Q: What does r2SCAN give for amorphous Si57Al23Ge20 oxide (remark: a learned potential made the glass)?
A: The total dielectric constant (electronic + ionic) is 4.98.

Task: estimate the PBEsol result for Nb4CN3 (P2/m, monoclinic).
Answer: bulk modulus B0 334 GPa

Q: What does TM give for VRuCoPt (Pmmm, orthorhombic) (remark: doubtful: it includes the strain energy of another functional's geometry)?
A: The formation energy from the elements is -0.29 eV per atom.

Q: What does r2SCAN+rVV10 give for amorphous 22.7In2O3–41.7SnO2–35.6ZnO (mol%) (remark: a learned potential made the glass)?
A: The mass per unit volume is 6.51 g/cm³.

Q: What does r2SCAN+rVV10 give for TlInSnCl6 (P312, trigonal)?
A: The ΔE(VB1–VB2) is 0.87 eV.

Q: What does HSE06 + SOC give for ScAuSi (P-6m2)?
A: The Seebeck coefficient α at 300 K without doping is -3 μV/K, the Seebeck coefficient α at 600 K without doping is -3 μV/K and the Seebeck coefficient α at 900 K without doping is 5 μV/K.

Task: estimate the PBEsol result for HfRh4Cu2Si (P4/mmm, tetragonal).
Answer: formation energy from the elements -0.60 eV per atom

Q: What does r2SCAN give for Rb4KF6 (R-3c)?
A: The EFG Vzz (K) is -0.09 ×10²¹ V/m², the EFG asymmetry parameter η at the K site is 0.00, the K quadrupolar coupling constant CQ (absolute value) is 0.131 MHz, the highest K NQR frequency is 0.066 MHz, the EFG Vzz (F) is 7.82 ×10²¹ V/m² and the EFG asymmetry parameter η at the F site is 0.13.

Task: estimate the HSE06 + SOC result for holes in the valence band of Na2Ga2GeS6 (Fdd2, orthorhombic).
Answer: thermoelectric power at 900 K and a carrier density of 1e+18 cm⁻³ 780 μV/K, thermoelectric power at 900 K and a carrier density of 1e+19 cm⁻³ 582 μV/K, thermoelectric power at 900 K and a carrier density of 1e+20 cm⁻³ 385 μV/K and thermoelectric power at 900 K and a carrier density of 1e+21 cm⁻³ 199 μV/K

Q: What does MACE-MPA-0 (machine-learned potential) give for Mg5S4Se (R3m, rhombohedral)?
A: The G_VRH is 18.53 GPa, the Hill Young's modulus EH is 49.92 GPa, the single-crystal elastic constant C11 is 85.24 GPa, the single-crystal elastic constant C12 is 41.75 GPa, the single-crystal elastic constant C13 is 36.23 GPa and the single-crystal elastic constant C33 is 90.66 GPa.

Q: What does r2SCAN give for CaRu4Si2 (Cmmm, orthorhombic)?
A: The absorption cross section per unit volume of a small sphere in water from 400 to 700 nm is 6.8 μm²/μm³ and the absorption cross section per unit volume of a small sphere in water from 700 to 1350 nm is 2.0 μm²/μm³.

Q: What does r2SCAN give for Tb3Ag3Ga8 (Immm)?
A: The average Bader volume per Tb atom is 17.9 Å^3, the average Bader volume per Ag atom is 19.6 Å^3 and the average Bader volume per Ga atom is 18.8 Å^3.

Task: estimate the r2SCAN result for Ca2Cu6P5 (I4/mmm, tetragonal).
Answer: electron–phonon mass-enhancement parameter λ 0.50, relative contribution of the three lowest phonon branches to λ 52 %, Tc 0.67 K, Tc (anisotropic) 2.4 K, McMillan Tc 0.83 K and Allen-Dynes superconducting critical temperature 0.85 K

Q: What does r2SCAN+U give for 8H-BaMnO3 (P6_3/mmc, hexagonal)?
A: The ratio of bulk to shear moduli (K/G) is 1.97, the longitudinal sound velocity is 5.58 km/s, the transverse acoustic velocity is 3.07 km/s, the average sound velocity is 3.42 km/s, the θD is 431 K and the κ_min is 1.2 W/(m K).
When BaMnO3 (15R hexagonal perovskite, R-3m) is measured, the Debye temperature is 358 K (ceramic, calorimetric, relaxation calorimetry).

Task: estimate the r2SCAN shifted to the HSE06 gap result for RaCuSi2O6 (I4/mmm, tetragonal).
Answer: n(0) 1.67, optical dielectric constant 2.80, n at 589 nm 1.69, long-wavelength birefringence 0.040, birefringence Δn at 589 nm 0.047 and Abbe no. 48

Q: What does HSE06 give for Li4CaF6 (P4/mmm, tetragonal)?
A: The calculated lowest direct bandgap is 9.23 eV.